- Ni0.25Cu0.75WO4 (P2/c), random alloy: r2SCAN+U (remark: The cell didn't keep the structure that is given, since it was strained by 5%, so its values are those of a distorted form) mixing energy 6.8 meV atom⁻¹, ΔH_mix/[x(1 − x)] 0.218 eV per shared site, density 7.84 g/cm³
- Ni₂Rh₄Pt₃ intermetallic (C2/m, monoclinic): DFT-r2SCAN zz component of the Ni electric-field-gradient tensor in its principal axis system -2.66 ×10²¹ V/m², EFG asymmetry (Ni) 0.05, Ni quadrupolar coupling constant CQ (absolute value) 10.4 MHz, highest Ni NQR frequency 5.22 MHz
- InRuO₄ (indium ruthenium oxide) (P2/c, monoclinic), for T = 600 K: DFT-r2SCAN κ_lat 6.5 W/(m K), lattice thermal conductivity without isotope scattering 6.5 W/(m K), lattice thermal conductivity of a polycrystal with 100 nm grains 4.7 W/(m K), lattice component of thermal diffusivity 2.0 mm²/s, CV per unit volume 3.29 MJ/(m³ K), specific-heat-weighted anharmonic phonon linewidth in percent of frequency 2.5
- SrAu₂ZnGa₂ intermetallic (P3̄m1, trigonal): DFT-r2SCAN G 25.4 GPa, Young modulus 68.4 GPa, Poisson's ratio 0.35, density 9.17 g/cm³, bulk modulus B 71.5 GPa, universal elastic anisotropy (AU) 1.5
- C₆H₆N₄O₂ (P1̄, triclinic), +1.5% isotropic strain within the (001) plane: HSE06+D3 average volume per atom 9.3 A^3/atom; vs experiment: unstrained C6H6N4O2 (P-1): volume 9.31 Å³/atom (153 K, diffraction)
- SrSi7N10 (Pc), N vacancy, site 2a at 0.63 0.13 0.3: r2SCAN with HSE06 band edges (remark: further charges may be stable) ZPL (h⁺ capture at q = 0) 2.97 eV, lattice relaxation energy for hole capture by the 0 charge state 1.07 eV, mean phonon energy Eph for capture of a hole by the 0 charge state 72 meV, Huang–Rhys factor S (lower bound, hole capture, q = 0) 14.9, classical barrier for nonradiative hole capture in charge state 0 0.84 eV, emission peak energy for radiative hole capture in charge state 0 1.90 eV
- MnPd₂Au intermetallic (P4/mmm, tetragonal), V_{Pd}⁰ defect, simulation box of 32 atoms: DFT-PBEsol electronic DOS in a window of about ±0.4 eV centered on the Fermi energy 0.475 states/eV per atom, spin polarization near the Fermi level 15.88 %, M_tot per cell 34.71 μB, highest spin moment of any atom 4.007 μB
- Ba4Zn3Ga (Pmm2): DFT-r2SCAN zz component of the Ga electric-field-gradient tensor in its principal axis system 5.47 ×10²¹ V/m², EFG asymmetry (Ga) 0.76, Ga quadrupolar coupling constant CQ (absolute value) 22.6 MHz, highest Ga NQR frequency 12.3 MHz
- ScRh₂ intermetallic (Fd3̄m, cubic): DFT-r2SCAN G 81.1 GPa, Young modulus 213 GPa, Poisson's ratio 0.31, density 8.58 g/cm³, bulk modulus B 189 GPa, universal elastic anisotropy (AU) 0.38
- Ti₄AuAsN₂ (P6̄m2, hexagonal): MACE-MPA-0 (machine-learned potential) wavenumber of the lowest-lying optical phonon at the Brillouin zone centre (negative if imaginary) 63.91 1/cm
- SrV2O5 (Pmmn): spin-polarised G₀W₀@HSE06 (with PBEsol+U's spin-orbit coupling added) conduction band edge spin splitting (HSE06+G0W0 with SOC) 0.00 eV, SOC-corrected G₀W₀ bandgap (HSE06 starting point) 3.95 eV, onset of unoccupied d states measured from EC (G0W0+SOC, HSE06 starting point) 0.00 eV
- InAlVF₆ (indium aluminum vanadium fluoride) (P312, trigonal), for T = 300 K: r2SCAN+U κL along a 1.7 W/(m K), κL,b 1.7 W/(m K), c-axis phonon thermal conductivity kph 0.53 W/(m K)